Simulation summary

DFT-PBEsol gives Y3C (Immm) a minimum optical phonon frequency ω_min at the Γ point (imaginary modes negative) of 107.7 1/cm. DFT-r2SCAN predicts that Ca4IrAg (C2/c) has a perceptual lightness L* of 80, an a* value of -1, a yellowness (b*) of 10 and a CIELAB chroma C* of 10. rVV10 predicts that Cl (Cmce) (at 8 GPa) has a calculated smallest valence-to-conduction band gap at the same k-point of 2.006 eV. DFT-r2SCAN gives V9Mn2 (C2/m) a mean Bader effective charge QB of V of 0.23 e and a mean Bader effective charge QB of Mn of -1.03 e. DFT-PBEsol gives LiNi2P2 (Fmmm) a V/N of 12.6 Å³ per atom. As measured, LiNi2P2 (I4/mmm) has a volume of 13.04 Å³/atom (diffraction). DFT-PBEsol gives chalcopyrite MgSiP2 (I-42d) a V/N of 20.7 Å³ per atom. In the lab, MgSiP2 (I-42d) shows a volume of 20.65 Å³/atom (diffraction). DFT-r2SCAN predicts that Mg2MoO4(SeO3) (P2_1) (remark: signs depend on the cell's orientation) has a SHG tensor component d16 of 0.82 pm/V, a SHG tensor component d23 of 0.29 pm/V, a SHG tensor component d22 of -0.24 pm/V and a SHG tensor component d14 of -0.03 pm/V. DFT-r2SCAN gives CsYBe2F8 (R32) a formation energy from the elements of -3.74 eV atom⁻¹. r2SCAN+rVV10 predicts that C13H13ClFNO6 (P2_1) has a C 2p orbital occupancy per atom of 2.6, a mean energy of the filled carbon 2p states measured from the valence band edge of -4.92 eV, a H 1s orbital occupancy per atom of 0.7, a mean energy of the filled hydrogen 1s states measured from the valence band edge of -5.22 eV, an O 2p orbital occupancy per atom of 4.3 and a mean energy of the filled oxygen 2p states measured from the valence band edge of -3.88 eV. DFT-r2SCAN predicts that Y2Pd2Ge (C2/c) has a perceptual lightness L* of 76, an a* value of 0.00, a yellowness (b*) of 6 and a CIELAB chroma C* of 6. r2SCAN+rVV10 gives RbBiCdTe3 (P2_1/m) an energy above the ground-state hull of 5 meV/atom, a cohesive energy Ec of 2.69 eV atom⁻¹, a calculated density of 5.81 g/cm^3 and an E_form (SOC) of -0.611 eV atom⁻¹. PET-OMAD-S+D3(BJ) (machine-learned potential) predicts that 2H-SnS2 (+1.5% [0001]/[11-20] shear strain) (remark: doubtful: it relaxed to a cell whose proportions differ from the given one's by over 8%) has a minimum optical phonon frequency ω_min at the Γ point (imaginary modes negative) of 208.9 1/cm. Boltzmann equation in r2SCAN gives CuZnAlWN4 (I-4) (temperature: 300) a lattice thermal conductivity (κxx + κyy + κzz)/3 at 300 K in r2SCAN of 11.3 W/m·K, a smallest principal value of the lattice thermal conductivity tensor at 300 K from the Boltzmann transport equation with r²SCAN of 10.69 W/m·K, a lattice thermal conductivity anisotropy ratio κ_max/κ_min at 300 K (BTE, r2SCAN) of 1.16, a r2SCAN Boltzmann-equation mean phonon linewidth relative to frequency at 300 K of 1.92 % and an off-diagonal share of the lattice thermal conductivity at 300 K from r2SCAN Boltzmann transport of 1.26 %. r2SCAN+rVV10 predicts that Hg2In2ZrCl6 (C2/m) has a center-to-center distance between adjacent layers in the bulk of 7.81 Å and a closest interlayer contact distance of 3.47 Å. r2SCAN+U gives beta-CoB4O7 an rms displacement of O along the a axis at 298 K of 0.060 Å, an rms vibrational amplitude of O in the b direction at 298 K of 0.060 Å and an rms displacement of O along c at 298 K of 0.058 Å. MACE-MPA-0 (machine-learned potential) predicts that CsKIn2O2 (Cm) has a minimum optical phonon frequency ω_min at the Γ point (imaginary modes negative) of 43.10 1/cm.